DFT results

orthorhombic Al<sub>2</sub>Sr<sub>3</sub>Zn<sub>9</sub> (#71); r²SCAN; enthalpy of formation: -0.2 eV per atom
orthorhombic B<sub>6</sub>Ca<sub>3</sub>Rh<sub>8</sub> (#69); r2SCAN + spin-orbit coupling (remark: The undoped crystal's own electrons and holes change the coefficient by 10 μV/K or more up to 10²¹ per cm³ at 300 K, up to 10²¹ at 600 K and up to 10²¹ at 900 K, and the second set's often at heavier doping and lower temperature too. Those values, of which some even have their sign reversed, hang on the overlap, and on giving electrons and holes the same relaxation time. r2SCAN can close a real gap); thermoelectric power of the undoped crystal parallel to the c axis at 300 K: 7 μV K⁻¹; thermoelectric power of the undoped crystal parallel to the c axis at 600 K: 13 μV K⁻¹; thermoelectric power of the undoped crystal parallel to the c axis at 900 K: 16 μV K⁻¹
Sc3RuIr2 (P-3m1); r²SCAN; bulk modulus: 172 GPa
orthorhombic AuClTe<sub>2</sub> (#63); HSE06 + spin-orbit coupling; Seebeck coefficient α at 600 K without doping: 8 μV K⁻¹; Seebeck coefficient α at 900 K without doping: 2 μV K⁻¹
tetragonal BiOSe (#139); r²SCAN; unsigned quadrupole coupling constant (QCC) of O: 0.450 MHz; maximum oxygen nuclear quadrupole resonance (NQR) frequency: 0.135 MHz; electric field gradient V<sub>zz</sub> at Se: 54.0 ×10²¹ V/m²; electric field gradient asymmetry η at the selenium nucleus: 0.00
cubic cesium magnesium hexacyanoferrate(II) (Cs<sub>2</sub>MgFe(CN)<sub>6</sub>) (#225); HSE; ε<sub>∞</sub>: 2.74; refraction index: 1.65; Δn: 0.000; normal-incidence reflectance below the band gap: 0.061; α<sub>e</sub>: 24.5 Å³ per formula unit
SnSi2Te6 (C2/c); r2SCAN+rVV10; ΔE(VB1–VB2): 0.18 eV
orthorhombic Au<sub>2</sub>P<sub>4</sub>Sr (#70); HSE06 + spin-orbit coupling; thermoelectric power of the undoped crystal parallel to the c axis at 300 K: -893 μV K⁻¹; thermoelectric power of the undoped crystal parallel to the c axis at 600 K: -558 μV K⁻¹; thermoelectric power of the undoped crystal parallel to the c axis at 900 K: -445 μV K⁻¹
tetragonal Ba<sub>2</sub>HfS<sub>4</sub> (#139); r2SCAN + spin-orbit coupling (remark: The undoped crystal's own electrons and holes change the coefficient by 10 μV/K or more up to 10¹⁸ per cm³ at 900 K, and the second set's often at heavier doping and lower temperature too. Those values hang on the gap, and on giving electrons and holes the same relaxation time. r2SCAN usually makes a gap too narrow. HSE06 gives these bands a gap of 1.62 eV); Seebeck coefficient α at 600 K without doping: -651 μV K⁻¹; Seebeck coefficient α at 900 K without doping: -477 μV K⁻¹
SiGe(001)–NbIr<sub>3</sub> interface; r²SCAN; interfacial energy: 0.26 J m-2
triclinic Ac<sub>2</sub>BiIrO<sub>8</sub> (#2); r²SCAN; Bi RMS displacement per axis at 298 K: 0.070 angstrom; Ac RMS displacement per axis at 298 K: 0.078 angstrom; Ir RMS displacement per axis at 298 K: 0.065 angstrom; O RMS displacement per axis at 298 K: 0.095 angstrom
Ag4H3F (I4/mmm); GGA-PBEsol; softest optical mode frequency at q = 0 (negative if unstable): -432.6 cm^-1
NbP2 (C2/m), holes; r2SCAN + spin-orbit coupling (remark: The undoped crystal's own electrons and holes change the coefficient by 10 μV/K or more up to 10²⁰ per cm³ at 300 K, up to 10²¹ at 600 K and up to 10²¹ at 900 K, and the second set's often at heavier doping and lower temperature too. Those values, of which some even have their sign reversed, hang on the overlap, and on giving electrons and holes the same relaxation time. r2SCAN can close a real gap. HSE06 gives these bands no gap); Seebeck coefficient at 300 K and a carrier concentration of 1e+18 cm⁻³: 27 μV K⁻¹; Seebeck coefficient at 300 K and a carrier concentration of 1e+19 cm⁻³: 28 μV K⁻¹; Seebeck coefficient at 300 K and a carrier concentration of 1e+20 cm⁻³: 38 μV K⁻¹; Seebeck coefficient at 300 K and a carrier concentration of 1e+21 cm⁻³: 31 μV K⁻¹
hexagonal AgAu<sub>5</sub> (#189); r²SCAN; lattice parameter along the a axis: 5.018 angstrom; c: 4.819 angstrom; density: 17.26 g/cm³; mean nearest-neighbor separation: 2.897 angstrom; shortest bond length from Au to its first coordination sphere: 2.896 angstrom; first-shell Au bond distance (max.): 2.934 angstrom
rhombohedral Ag<sub>2</sub>GaY<sub>4</sub>Zn (#166); PET-OMat-S (machine-learned potential) (remark: without LO-TO splitting); highest phonon wavenumber at q = 0 (without LO–TO splitting): 145 cm^-1
orthorhombic AlInN<sub>2</sub> (#33), point defect Va<sub>In</sub>; r2SCAN with HSE06 band edges; unpaired-electron count n<sub>unp</sub> at a net charge of +3: 0.00; unpaired-electron count n<sub>unp</sub> at a net charge of +1: 0.00; unpaired-electron count n<sub>unp</sub> at a net charge of 0: 3; unpaired-electron count n<sub>unp</sub> at a net charge of -1: 2; unpaired-electron count n<sub>unp</sub> at a net charge of -2: 1; unpaired-electron count n<sub>unp</sub> at a net charge of -3: 0.00
In<sub>0.625</sub>Ga<sub>0.375</sub>Sb–InAs<sub>0.25</sub>Sb<sub>0.75</sub> heterointerface grown on InAs<sub>0.25</sub>Sb<sub>0.75</sub>(110); HSE06 + spin-orbit coupling (remark: a layer has next to no gap); CBO (InAs<sub>0.25</sub>Sb<sub>0.75</sub> − In<sub>0.625</sub>Ga<sub>0.375</sub>Sb): -0.207 eV; VBO (In<sub>0.625</sub>Ga<sub>0.375</sub>Sb − InAs<sub>0.25</sub>Sb<sub>0.75</sub>): 0.121 eV; calculated energy gap of In<sub>0.625</sub>Ga<sub>0.375</sub>Sb: 0.032 eV; calculated energy gap of InAs<sub>0.25</sub>Sb<sub>0.75</sub>: -0.054 eV
amorphous Si52Sr31Ti11B6 oxide; r2SCAN with HSE06's shift (remark: a learned potential made the glass); calculated Tauc gap energy E<sub>T</sub>: 4.539 eV; n(633 nm): 1.658
tetragonal BaCuFSe (#129); r2SCAN+rVV10; calculated min. direct gap: 1.69 eV; vs measured: band gap = 3.0 eV (optical measurement)
trigonal CoCu<sub>2</sub>Pt<sub>2</sub> (#164); EAM (force field); bulk modulus: 170 GPa
baddeleyite-type niobium oxynitride, point defect O<sub>i</sub>; r2SCAN with HSE06 band edges; ε(+3/+4) − E<sub>v</sub>: 0.87 eV; E<sub>c</sub> − ε(+3/+4): 1.89 eV; ε(+2/+3) − E<sub>v</sub>: 0.92 eV; E<sub>c</sub> − ε(+2/+3): 1.84 eV
TiPtCu (Cmcm); r²SCAN; reflectivity for light of wavelength 450 nm: 51 %; reflectivity for light of wavelength 550 nm: 52 %; reflectivity for light of wavelength 633 nm: 52 %; reflectivity for light of wavelength 650 nm: 52 %
tetragonal H<sub>4</sub>IP (#129); r2SCAN+rVV10; mean net atomic charge of P from Bader analysis: 2.54 e; mean net atomic charge of H from Bader analysis: -0.47 e; mean net atomic charge of I from Bader analysis: -0.64 e
non-crystalline In<sub>13.9</sub>Sn<sub>13.9</sub>Ge<sub>7.8</sub>O<sub>64.3</sub>; r2SCAN+rVV10 (remark: a learned potential made the glass); density: 6.24 g/cm³
spinel nickel germanate, neutral point defect Va<sub>Ni</sub>, Ni-rich conditions; r2SCAN+U; ΔE<sub>f</sub>: 5.0 eV
hexagonal lead sulfide (PbS) (#186); r2SCAN+rVV10; band gap pressure coefficient: -190 meV/GPa; calculated volumetric deformation potential of the energy gap: 7.15 eV; calculated hydrostatic deformation potential of the lowest direct gap (dE/d ln V): 8.73 eV; bulk modulus: 37.6 GPa; vs measured: PbS (Fm-3m): pressure slope of the gap = -91.5 meV/GPa (conduction minimum at L), bulk modulus = 52.8 GPa
ZrTe2 (C2/m); r2SCAN+rVV10; calculated band gap in the presence of spin-orbit coupling: 0.00 eV
monoclinic As<sub>2</sub>BiLa<sub>6</sub>S<sub>3</sub> (#12); r2SCAN+rVV10; resistivity–mean free path product along the worst axis: 30.9 ×10⁻¹⁶ Ω m²
ScSbSe3, sheet, +1.6% biaxial strain in its plane; r²SCAN; mean nearest-neighbor separation: 2.745 angstrom; thickness between the outermost atoms: 6.424 angstrom; shortest bond length from Sc to its first coordination sphere: 2.636 angstrom; first-shell Sc bond distance (max.): 2.898 angstrom
non-crystalline Ta<sub>2</sub>O<sub>5</sub>, point defect La<sub>Ta</sub>; HSE (remark: this method failed its lab check; a learned potential made the glass); SD of the (0/-1) level above E<sub>V</sub> over sites: 0.40 eV; SD of the (-1/-2) level above E<sub>V</sub> over sites: 0.22 eV; SD of the (0/-2) level above E<sub>V</sub> over sites: 0.30 eV
orthorhombic AgBr<sub>2</sub>ClTl<sub>2</sub> (#36); r2SCAN+rVV10 shifted to the HSE06 gap; photon energy at which the direct absorption coefficient reaches 1 μm⁻¹: 3.35 eV; calculated absorption onset relative to the band gap: 0.06 eV; photon energy at which the direct absorption coefficient reaches 10 μm⁻¹: 3.68 eV; α<sub>direct</sub> at λ = 589 nm: 0.00 per μm; ideal PCE at 0.5 μm absorber thickness (direct transitions only): 2.0 %
orthorhombic Ca<sub>2</sub>Ga<sub>5</sub>Pd (#63); r²SCAN; electric field gradient V<sub>zz</sub> at Pd: 15.2 ×10²¹ V/m²; electric field gradient asymmetry η at the palladium nucleus: 0.16; unsigned quadrupole coupling constant (QCC) of Pd: 242 MHz; maximum palladium nuclear quadrupole resonance (NQR) frequency: 72.2 MHz